Simulation summary

Within r2SCAN meta-GGA, TiVB2 (Amm2) is found to have an enthalpy of formation of -0.89 eV/atom.
Within SevenNet-0 (machine-learned potential), KLa2NbO6 (C2/m) is found to have an enthalpy of formation of -3.05 eV/atom.
Within PET-MAD (a learned potential that was trained on r²SCAN), at its own relaxed structure and not DFT's, C14 YOs₂ (P6₃/mmc, no. 194) is found to have an enthalpy of formation of -0.35 eV/atom. Experiment gives it a formation enthalpy of -74.4 kJ/mol (powder, direct synthesis calorimetry at 1473 K).
orthorhombic Sb2Se3 (Pnma) was studied in r²SCAN+rVV10, where its enthalpy of formation equals -0.29 eV/atom. When it is measured, the formation enthalpy is -30.5 kcal/mol (298 K, high-temperature calorimetry).
Within HSE06 hybrid DFT, Mn3Nb6O11 (P-3m1) is found to have an enthalpy of formation of -2.31 eV/atom.
Within LAK, ordered SnS₀.₅Se₀.₂₅Te₀.₂₅ (P4mm, no. 99) is found to have an enthalpy of formation of -0.30 eV/atom.
Within r2SCAN meta-GGA, Ag₇Al₂ (P-3m1, no. 164) is found to have an enthalpy of formation of -0.01 eV/atom.
Within r2SCAN meta-GGA, Sr₂(CN₂)BrCl (Cm, no. 8) is found to have an enthalpy of formation of -1.72 eV/atom.
hexagonal gallium telluride was studied in r²SCAN+rVV10, where its enthalpy of formation equals -0.41 eV/atom. Experiment gives GaTe (C2/m) a formation enthalpy of -78 kJ/mol, or -0.40421 eV/atom (298 K, calorimetry).
CoC (cobalt monocarbide) (P6₃/mmc, no. 194) was studied in r²SCAN+rVV10, where its enthalpy of formation equals 0.60 eV/atom.
Within r²SCAN+U, RbTl₃Cu₄O₄ (Cm, no. 8) is found to have an enthalpy of formation of -0.76 eV/atom.
Within LAK, LiOsF₆ (R-3, no. 148) (remark: doubtful: it includes the strain energy of another functional's geometry) is found to have an enthalpy of formation of -2.46 eV/atom.